Calculated properties

Bi2NiO6Ti (space group R3); a switching path (energies and Berry phases in r2SCAN+U); ideal switching field 20.4 MV/cm
CdClCs2I4Rb (space group I4/mcm); r2SCAN+rVV10; magnetization M 0.00 μB/atom
BaCd2Ge2 (space group I4/mmm); r2SCAN meta-GGA; average volume per atom 25.1 Å3/atom; vs experimental value: volume = 25.03 Å³/atom (298 K, diffraction)
Ga4Mg7Si2Y5 (space group Pmm2); r2SCAN meta-GGA; crystal density 4.04 g cm⁻³; energy above the lowest-energy combination of other phases 15 meV per atom; cohesive energy per atom 3.49 eV per atom; total DOS at the Fermi energy 0.47 per eV per atom